Y2In2GaN5 (#166), -0.75% (10-10) biaxial strain by PBEsol (remark: without LO-TO splitting) -> highest-frequency Γ mode without LO–TO splitting 583 cm-1
Ag5VS4F2 (#38), n-type carriers by HSE06 with spin–orbit coupling -> (PF/τ)_max (300 K) 9.0 ×10¹⁰ W/(m K² s), (PF/τ)_max (600 K) 22 ×10¹⁰ W/(m K² s), (PF/τ)_max (900 K) 34 ×10¹⁰ W/(m K² s)
TiNbCoSi2 (#119), under an applied pressure of 7.5 GPa by r2SCAN -> lowest ω_opt(Γ) (< 0 if imaginary) 101.3 cm-1
Hf2Zr8MnSb5 (#97) by r2SCAN -> Vzz at the Hf nucleus 2.66 ×10²¹ V/m², asymmetry parameter of the electric field gradient at Hf 0.84, magnitude of the Hf quadrupole coupling constant 217 MHz, highest pure quadrupole resonance frequency of hafnium 43.0 MHz, Vzz at the Zr nucleus -4.55 ×10²¹ V/m², asymmetry parameter of the electric field gradient at Zr 0.40
La5Cu5O13 (#83), (110) surface plane, top layer a half layer of LaCuO, then O by r2SCAN -> magnetic moment within the atomic spheres of the uppermost Cu atoms 0.20 μ_B
GdOs2CP (#63) by HSE06 -> computed electronic band gap 0.00 eV
NaInSnCl4 (P21/m), 119Sn Mössbauer spectrum by r2SCAN+rVV10 -> Sn Mössbauer isomer shift with respect to CaSnO3 or SnO2 3.46 mm/s, quadrupolar splitting for Sn 1.77 mm/s, Vzz at the Sn nucleus -20.8 ×10²¹ V/m², asymmetry parameter of the electric field gradient at Sn 0.42
HfNb2N (P4/nmm) by HSE12s+SOC (remark: doubtful: the average over energy may be far from the value at the Fermi level itself, and can even change the other way) -> density of states within about 0.2 eV of the Fermi energy 0.616 states/eV per atom
BaIn2P2 (P21/m) by HSE06 -> V/N 27.6 A^3/atom; vs experiment: volume 26.92 Å³/atom (90 K, diffraction)
TlAsF4 (#5) by WC -> V/N 18.4 A^3/atom
BaCaZn3 (#63) by r2SCAN -> formation energy from the elements -0.20 eV atom⁻¹
ZnNi3O4 (Pm-3m) by r2SCAN+U -> formation energy from the elements -1.32 eV atom⁻¹